## nickel tin arsenide (Ni8SnAs2) (#2)
PBEsol+DMFT results
electronic specific heat coefficient C_el/T: 21.01 mJ/(mol K²)

## La-Rh-Zn compound LaRh3Zn2 (#191)
DFT-r2SCAN results
formation energy relative to the convex hull: 15 meV/atom
cohesion energy: 4.46 eV per atom
DOS at E_F: 0.50 per eV per atom
band-structure Sommerfeld coefficient γ_band: 7.08 mJ/(mol K²)
ρ: 9.30 g/cm^3

## magnesium zinc telluride (MgZn2Te3) (#9)
r2SCAN+rVV10, quasi-harmonic to first order, at constant pressure, with the electrons' part, if any results
C_P (r²SCAN, T = 300 K): 143.4 J/(mol K)

## calcium palladium copper arsenide (Ca2Pd4CuAs3) (#115)
DFT-r2SCAN results
formation energy relative to the convex hull: 58 meV/atom
cohesion energy: 4.03 eV per atom
DOS at E_F: 0.47 per eV per atom
band-structure Sommerfeld coefficient γ_band: 11.2 mJ/(mol K²)
ρ: 7.14 g/cm^3

## Ga3Ni9BC2 (#164)
PBEsol+DMFT results
electronic specific heat coefficient C_el/T: 18.66 mJ/(mol K²)

## RuPt2AgAl2 (P-4m2)
PBEsol+DMFT results
electronic specific heat coefficient C_el/T: 10.002 mJ/(mol K²)

## Ag2PF8 (#164)
DFT-r2SCAN results
formation energy relative to the convex hull: 78 meV/atom
cohesion energy: 3.54 eV per atom
DOS at E_F: 0.08 per eV per atom
band-structure Sommerfeld coefficient γ_band: 2.1 mJ/(mol K²)
ρ: 4.32 g/cm^3

## Mg-Ag-In compound Mg2Ag5In5 (#47)
DFT-r2SCAN results
formation energy relative to the convex hull: 206 meV/atom
cohesion energy: 2.40 eV per atom
DOS at E_F: 0.32 per eV per atom
band-structure Sommerfeld coefficient γ_band: 9.1 mJ/(mol K²)
ρ: 7.09 g/cm^3

## Rh-Cu-Zn compound RhCuZn2 (#139)
DFT-r2SCAN results
formation energy relative to the convex hull: 38 meV/atom
cohesion energy: 3.39 eV per atom
DOS at E_F: 0.25 per eV per atom
band-structure Sommerfeld coefficient γ_band: 2.40 mJ/(mol K²)
ρ: 9.55 g/cm^3

## amorphous As29Se71
r2SCAN+rVV10 results
remark: a learned potential made the glass
lattice vibrational entropy at 300 K: 5.17 k_B per atom
zero-point vibrational energy (ZPVE): 25.5 meV/atom

## SrMoO4 (P21/c)
DFT-r2SCAN results
C_V,m at 50 K: 31.8 J/(mol K)
C_V,m at 100 K: 64.8 J/(mol K)
C_V,m at 200 K: 97.8 J/(mol K)
C_V,m at 298 K: 114.6 J/(mol K)
C_V,m at 600 K: 136.8 J/(mol K)
C_V,m at 1000 K: 144.6 J/(mol K)
observed: SrMoO4 (I41/a): heat capacity 116.7 J/(mol K) (298.15 K, low-temperature calorimetry)

## Co-Ni-Pt compound Co3Ni3Pt2 (#47), (1+1) SL
PBEsol+DMFT results
electronic specific heat coefficient C_el/T: 164.64 mJ/(mol K²)

## Sc-Zn-Ga compound Sc8ZnGa2 (#12)
DFT-r2SCAN results
formation energy relative to the convex hull: 68 meV/atom
cohesion energy: 3.89 eV per atom
DOS at E_F: 0.66 per eV per atom
band-structure Sommerfeld coefficient γ_band: 17.1 mJ/(mol K²)
ρ: 3.94 g/cm^3

## IrNi5 (Cmmm), -2.25% biaxial strain in the (010) plane
PBEsol+DMFT results
electronic specific heat coefficient C_el/T: 39.144 mJ/(mol K²)

## Ni-Pt-Ag-Bi compound Ni2PtAg3Bi6 (#148), (0001) plane strained biaxially by +1%
PBEsol+DMFT results
electronic specific heat coefficient C_el/T: 12.82 mJ/(mol K²)

## Ca-Au-Bi compound Ca2AuBi (#225)
r2SCAN+rVV10 results
C_V,m at 50 K: 55.2 J/(mol K)
C_V,m at 100 K: 81.2 J/(mol K)
C_V,m at 200 K: 94.4 J/(mol K)
C_V,m at 298 K: 97.2 J/(mol K)
C_V,m at 600 K: 99.2 J/(mol K)
C_V,m at 1000 K: 99.6 J/(mol K)

## ZnSeF (#5)
DFT-r2SCAN results
C_V,m at 50 K: 24.3 J/(mol K)
C_V,m at 100 K: 44.1 J/(mol K)
C_V,m at 200 K: 61.5 J/(mol K)
C_V,m at 298 K: 67.8 J/(mol K)
C_V,m at 600 K: 72.9 J/(mol K)
C_V,m at 1000 K: 74.1 J/(mol K)

## Ir-Ag-Ru compound Ir2AgRu4 (#44)
PBEsol+DMFT results
electronic specific heat coefficient C_el/T: 19.075 mJ/(mol K²)

## Ni-Pt-Ga compound NiPtGa4 (#123)
DFT-r2SCAN results
formation energy relative to the convex hull: 28 meV/atom
cohesion energy: 4.09 eV per atom
DOS at E_F: 0.37 per eV per atom
band-structure Sommerfeld coefficient γ_band: 5.22 mJ/(mol K²)
ρ: 9.15 g/cm^3
heat of formation with spin-orbit effects included: -0.464 eV per atom

## SnBa2S3F2 (#62)
DFT-r2SCAN results
C_V,m at 50 K: 60.0 J/(mol K)
C_V,m at 100 K: 121.6 J/(mol K)
C_V,m at 200 K: 170.4 J/(mol K)
C_V,m at 298 K: 184.8 J/(mol K)
C_V,m at 600 K: 196.0 J/(mol K)
C_V,m at 1000 K: 198.4 J/(mol K)

## Pt5AgP2 (Immm)
DFT-r2SCAN results
formation energy relative to the convex hull: 86 meV/atom
cohesion energy: 5.06 eV per atom
DOS at E_F: 0.46 per eV per atom
band-structure Sommerfeld coefficient γ_band: 8.64 mJ/(mol K²)
ρ: 14.96 g/cm^3
heat of formation with spin-orbit effects included: -0.268 eV per atom

## titanium nitride (Ti4N5) (#87)
r2SCAN, harmonic, at constant volume results
harmonic heat capacity C_V at 298 K (r2SCAN): 161.1 J/(mol K)

## zirconium ruthenium silicide (ZrRuSi) (#11)
PBEsol+DMFT results
electronic specific heat coefficient C_el/T: 2.961 mJ/(mol K²)

## cobalt niobium silicide (Co2NbSi2) (#139)
PBEsol+DMFT results
electronic specific heat coefficient C_el/T: 6.615 mJ/(mol K²)

## Ru-Ni compound RuNi4 (#71)
PBEsol+DMFT results
electronic specific heat coefficient C_el/T: 27.745 mJ/(mol K²)

## La2PdZn3Ga4 (P-4m2)
DFT-r2SCAN results
formation energy relative to the convex hull: 32 meV/atom
cohesion energy: 3.41 eV per atom
DOS at E_F: 0.38 per eV per atom
band-structure Sommerfeld coefficient γ_band: 9.0 mJ/(mol K²)
ρ: 7.30 g/cm^3

## Pd-Co-Pt-Ni compound PdCo2Pt5Ni2 (#10), uniaxial [100] strain of -2%
PBEsol+DMFT results
electronic specific heat coefficient C_el/T: 122.2 mJ/(mol K²)

## K2HgCl4·H2O (#55)
DFT-r2SCAN results
vib. entropy (50 K): 61 J/(mol K)
vib. entropy (100 K): 146 J/(mol K)
vib. entropy (200 K): 267 J/(mol K)
vib. entropy (298 K): 347 J/(mol K)
vib. entropy (600 K): 497 J/(mol K)
vib. entropy (1000 K): 612 J/(mol K)

## indium tantalum nitride (InTa3N6) (#206)
PET-MAD, harmonic, on a structure that the potential relaxed and DFT didn't results
first phononic band gap edge ratio from a machine-learned interatomic potential (upper/lower, 1 when there is no gap): 1.06
zero-point vibrational energy (ZPVE) from a machine-learning interatomic potential: 69.7 meV/atom
vibrational contribution to the entropy at T = 298 K (ML potential): 197 J/(mol K)

## AcNiZn (P-6m2)
DFT-r2SCAN results
formation energy relative to the convex hull: 32 meV/atom
cohesion energy: 3.50 eV per atom
DOS at E_F: 0.58 per eV per atom
band-structure Sommerfeld coefficient γ_band: 4.11 mJ/(mol K²)
ρ: 8.57 g/cm^3
heat of formation with spin-orbit effects included: -0.300 eV per atom

## Ba-Hf-Sn compound BaHf5Sn3 (#71)
PET-MAD, harmonic, on a structure that the potential relaxed and DFT didn't results
first phononic band gap edge ratio from a machine-learned interatomic potential (upper/lower, 1 when there is no gap): 1
zero-point vibrational energy (ZPVE) from a machine-learning interatomic potential: 19.2 meV/atom
vibrational contribution to the entropy at T = 298 K (ML potential): 400.5 J/(mol K)

## Pd3NiTi2HfAs4 (#6)
DFT-r2SCAN results
formation energy relative to the convex hull: 19 meV/atom
cohesion energy: 4.79 eV per atom
DOS at E_F: 0.13 per eV per atom
band-structure Sommerfeld coefficient γ_band: 3.4 mJ/(mol K²)
ρ: 8.68 g/cm^3
heat of formation with spin-orbit effects included: -0.776 eV per atom